Crystal & Symmetry & System & Functional & Remark & Result & observed \\
\hline
Fr$_{3}$Ag$_{3}$Bi$_{2}$ & R$\bar{3}$m, rhombohedral & - & r2SCAN+rVV10 & - & electron density of states mass 0.21 m_e; effective density of conduction states at 300 K 2.5e+18 per cm³; distance to the next conduction band 0.53 eV; hole mass 0.72 m_e; hole density of states mass 2.7 m_e; effective density of valence states at 300 K 1.1e+20 per cm³ & - \\
HfTiAu2 & P4mm & -1.5% biaxial strain in the (001) plane & DFT-LDA & - & density of states within about 0.2 eV of the Fermi level 0.528 states/eV per atom; mean Fermi velocity 4.425 10⁵ m/s; energy relative to the unstrained cell 4.724 meV/atom; mean in-plane stress, positive in tension -3.136 GPa & - \\
ZnInGaO$_{4}$ & Cmcm, orthorhombic & Mn replacing Zn (Mn$_{\mathrm{Zn}}$) & r2SCAN with HSE06 band edges & - & unpaired electrons (charge +3) 2; unpaired electrons (charge +2) 3; unpaired electrons (charge +1) 4; unpaired electrons (charge 0) 5 & - \\
AuPS$_{2}$ & Pm, monoclinic & - & vdW-DF3-opt2 & - & hole mass (harmonic mean over directions) 0.815 m_e & - \\
CsPbF$_{3}$ & Ima2, orthorhombic & - & HSE06 hybrid DFT & - & computed band gap 5.06 eV & - \\
Sc$_{8}$RuAg$_{2}$ & C2/m, monoclinic & - & r2SCAN meta-GGA & - & states at the Fermi level per eV per atom of its element (Sc 3d) 0.37; states at the Fermi level per eV per atom of its element (Ru 4d) 0.081; states at the Fermi level per eV per atom of its element (Ag 4d) 0.027 & - \\
EuHCl & P4/nmm, tetragonal & - & r2SCAN and HSE06 & - & strongest infrared line 805 cm-1; strongest infrared line's intensity 1626 km/mol; total infrared intensity 2529 km/mol; highest polar longitudinal frequency 1050 cm-1 & - \\
Ta2RhAu & P4mm & - & r2SCAN meta-GGA & - & mean Bader charge (Ta) 0.91 e; mean Bader charge (Rh) -0.85 e; mean Bader charge (Au) -0.98 e & - \\
GeI$_{2}$ & R$\bar{3}$m, rhombohedral & - & HSE06+D3 & - & highest vibration at Γ, without the longitudinal shift, in HSE06 184 cm⁻¹; share of the strongest infrared line in the strength of all, in HSE06 93 %; strength of the strongest infrared line in HSE06 772 km/mol per formula unit; strength per volume of all the infrared lines in HSE06 8.17 km/mol per Å³; frequency of the strongest infrared line in HSE06 73 cm⁻¹ & - \\
ScInBr$_{4}$ & C2/m, monoclinic & - & r2SCAN+SOC & - & r2SCAN gap with the coupling 1.59 eV & - \\
Ca2CrReO6 & P21/c & - & r2SCAN+U & - & sizes of spin moments (with spin-orbit coupling, Cr) 2.29 μB; sizes of spin moments (with spin-orbit coupling, Re) 0.82 μB; net spin moment (with spin-orbit coupling) 1.06 μB per formula unit & - \\
BaRh$_{2}$Ge$_{2}$ & I4/mmm, tetragonal & - & r2SCAN+SOC & The undoped crystal's own electrons and holes change the coefficient by 10 μV/K or more up to 10²¹ per cm³ at 300 K, up to 10²¹ at 600 K and up to 10²¹ at 900 K, and the second set's often at heavier doping and lower temperature too. Those values, of which some even have their sign reversed, hang on the overlap, and on giving electrons and holes the same relaxation time. HSE06 gives these bands no gap & undoped conductivity over relaxation time (a, 300 K) 150 ×10¹⁸ per Ω m s; undoped conductivity over relaxation time (a, 600 K) 150 ×10¹⁸ per Ω m s; undoped conductivity over relaxation time (a, 900 K) 160 ×10¹⁸ per Ω m s; undoped conductivity over relaxation time (c, 300 K) 310 ×10¹⁸ per Ω m s; undoped conductivity over relaxation time (c, 600 K) 310 ×10¹⁸ per Ω m s; undoped conductivity over relaxation time (c, 900 K) 310 ×10¹⁸ per Ω m s & - \\
LiMnO$_{2}$ & Fddd, orthorhombic & - & HSE06 hybrid DFT & - & computed widest gap near the Fermi level 3.581 eV; computed gap between filled and empty levels 3.581 eV; largest spin moment on one atom 3.446 μB & LiMnO2 (Pmmn): ordered moment = 3.69 μB (for Mn, at 11 K, by neutron diffraction, on a powder) \\
C$_{6}$H$_{8}$AgBrN$_{2}$ & P2$_{1}$/c, monoclinic & - & r2SCAN+SOC & - & valence spin splitting 0.00 meV; valence spin splitting coefficient α 0.00 eV Å; conduction spin splitting 0.00 meV; conduction spin splitting coefficient α 0.00 eV Å & - \\
ScAg4Sn & P6/mmm & - & r2SCAN meta-GGA & - & mean Bader basin volume (Sc) 11.9 Å³; mean Bader basin volume (Ag) 20.0 Å³; mean Bader basin volume (Sn) 24.2 Å³ & - \\
NaCaGeBr$_{5}$ & C2/c, monoclinic & - & r2SCAN+rVV10 & - & energy above hull 77 meV/atom; cohesive energy 3.30 eV/atom; density 3.48 g/cm³ & - \\